{"formula": "bcc V", "xc": "r²SCAN", "α_V/3 (300 K) [ppm/°C]": 8.119, "Gruneisen gamma at 300 K": 1.549, "isobaric heat capacity C_p at T = 300 K [J/(mol K)]": 24.65, "standard entropy at 298.15 K [J/(mol K)]": 30.68, "lab value": "linear thermal expansion coefficient = 8.3 10⁻⁶/K (bcc, 273 to 373 K), Grüneisen parameter = 1.36 (bcc), heat capacity = 25.4 J/(mol K), standard entropy = 28.9 J/(mol K) (298.15 K, evaluated compilation)"}
{"formula": "rock salt PbSe", "sg": "Fm3̄m, #225", "xc": "PET-OMAD-S (machine-learned potential)", "α_V/3 (300 K) [ppm/°C]": 21.85, "Gruneisen gamma at 300 K": 2.177, "isobaric heat capacity C_p at T = 300 K [J/(mol K)]": 51.32, "standard entropy at 298.15 K [J/(mol K)]": 105.02, "lab value": "linear thermal expansion coefficient = 19.4 10⁻⁶/K (298 K), Grüneisen parameter = 2 (powder, 298 K, thermodynamic), heat capacity = 50.2 J/(mol K), standard entropy = 24.5 cal/(mol K) (NaCl type, 298 K)"}
{"formula": "rock salt RbI", "xc": "PBEsol", "α_V/3 (300 K) [ppm/°C]": 41.92, "Gruneisen gamma at 300 K": 1.645, "isobaric heat capacity C_p at T = 300 K [J/(mol K)]": 52.62, "standard entropy at 298.15 K [J/(mol K)]": 118.24, "lab value": "linear thermal expansion coefficient = 39.2 10⁻⁶/K (283 K), Grüneisen parameter = 1.51 (NaCl structure, 298 K, thermodynamic), heat capacity = 52.5 J/(mol K) (B1, 298.15 K), standard entropy = 118 J/(mol K) (cubic, 298 K)"}
{"formula": "Al₂H₅F", "sg": "C2, #5", "xc": "PBEsol", "α_V/3 (300 K) [ppm/°C]": 13.91, "Gruneisen gamma at 300 K": 0.572, "isobaric heat capacity C_p at T = 300 K [J/(mol K)]": 92.32, "standard entropy at 298.15 K [J/(mol K)]": 75.640}
{"formula": "NaCl-type LaSe", "xc": "LDA", "α_V/3 (300 K) [ppm/°C]": 9.684, "Gruneisen gamma at 300 K": 1.590, "isobaric heat capacity C_p at T = 300 K [J/(mol K)]": 49.60, "standard entropy at 298.15 K [J/(mol K)]": 78.86, "lab value": "heat capacity = 11.757 cal/(mol K) (298 K), standard entropy = 19.4 cal/(mol K) (298 K)"}
{"formula": "MgBa", "sg": "Pm3̄m, #221", "xc": "PET-OMAD-S (machine-learned potential)", "α_V/3 (300 K) [ppm/°C]": 20.09, "Gruneisen gamma at 300 K": 0.955, "isobaric heat capacity C_p at T = 300 K [J/(mol K)]": 49.78, "standard entropy at 298.15 K [J/(mol K)]": 98.10}
{"formula": "GaMo₆Ge", "sg": "Pm3̄, #200", "xc": "r²SCAN", "α_V/3 (300 K) [ppm/°C]": 6.271, "Gruneisen gamma at 300 K": 1.820, "isobaric heat capacity C_p at T = 300 K [J/(mol K)]": 188.88, "standard entropy at 298.15 K [J/(mol K)]": 226.72}
{"formula": "K2MgZnF6", "sg": "Fm-3m", "xc": "PET-OMAD-S (machine-learned potential)", "α_V/3 (300 K) [ppm/°C]": 17.69, "Gruneisen gamma at 300 K": 1.405, "isobaric heat capacity C_p at T = 300 K [J/(mol K)]": 226.3, "standard entropy at 298.15 K [J/(mol K)]": 276.7}
{"formula": "thortveitite-type Sc₂Si₂O₇", "xc": "PET-OMAD-S (machine-learned potential)", "α_V/3 (300 K) [ppm/°C]": 1.730, "Gruneisen gamma at 300 K": 0.342, "isobaric heat capacity C_p at T = 300 K [J/(mol K)]": 186.2, "standard entropy at 298.15 K [J/(mol K)]": 167.3, "lab value": "linear thermal expansion coefficient = 5.37 10⁻⁶/K (ceramic, 298 to 1723 K)"}
{"formula": "zinc blende GaSb", "case": "at a pressure of 1 GPa", "xc": "PET-OMAD-S (machine-learned potential)", "α_V/3 (300 K) [ppm/°C]": 5.200, "Gruneisen gamma at 300 K": 0.583, "isobaric heat capacity C_p at T = 300 K [J/(mol K)]": 47.70, "standard entropy at 298.15 K [J/(mol K)]": 78.20, "lab value": "GaSb (F-43m) at ambient pressure: Grüneisen parameter = 0.75 (high-temperature value, thermal expansion), heat capacity = 47.8 J/(mol K) (300 K, listed as cv), standard entropy = 76.1 J/(mol K) (298 K); GaSb (zincblende, F-43m) at ambient pressure: linear thermal expansion coefficient = 6.9 10⁻⁶/K (300 K)"}
{"formula": "RuFeSi₂", "sg": "P4/mmm, #123", "xc": "r²SCAN", "α_V/3 (300 K) [ppm/°C]": 8.381, "Gruneisen gamma at 300 K": 2.133, "isobaric heat capacity C_p at T = 300 K [J/(mol K)]": 88.08, "standard entropy at 298.15 K [J/(mol K)]": 87.56}
{"formula": "CdMgCaSb₂", "sg": "Cm, #8", "xc": "PET-OMAD-S (machine-learned potential)", "α_V/3 (300 K) [ppm/°C]": 15.12, "Gruneisen gamma at 300 K": 1.317, "isobaric heat capacity C_p at T = 300 K [J/(mol K)]": 122.30, "standard entropy at 298.15 K [J/(mol K)]": 205.25}
{"formula": "Mo6IrPt", "sg": "Pm-3", "xc": "PET-OMAD-S (machine-learned potential)", "α_V/3 (300 K) [ppm/°C]": 7.343, "Gruneisen gamma at 300 K": 2.323, "isobaric heat capacity C_p at T = 300 K [J/(mol K)]": 192.32, "standard entropy at 298.15 K [J/(mol K)]": 275.44}
{"formula": "cubic InN", "xc": "r²SCAN", "α_V/3 (300 K) [ppm/°C]": 3.765, "Gruneisen gamma at 300 K": 0.764, "isobaric heat capacity C_p at T = 300 K [J/(mol K)]": 39.02, "standard entropy at 298.15 K [J/(mol K)]": 44.96, "lab value": "InN (P63mc): standard entropy = 10.4 cal/(mol K) (298.15 K); InN (wurtzite, P63mc): linear thermal expansion coefficient = 3.8 10⁻⁶/K (298 K), heat capacity = 41.22 J/(mol K)"}
{"formula": "Ga2S2Te", "sg": "I41md", "xc": "PET-OMAD-S (machine-learned potential)", "α_V/3 (300 K) [ppm/°C]": 16.24, "Gruneisen gamma at 300 K": 0.907, "isobaric heat capacity C_p at T = 300 K [J/(mol K)]": 115.75, "standard entropy at 298.15 K [J/(mol K)]": 169.70}
{"formula": "SiGeO₄", "sg": "C222₁, #20", "xc": "r²SCAN", "α_V/3 (300 K) [ppm/°C]": 12.21, "Gruneisen gamma at 300 K": 0.374, "isobaric heat capacity C_p at T = 300 K [J/(mol K)]": 96.84, "standard entropy at 298.15 K [J/(mol K)]": 101.10}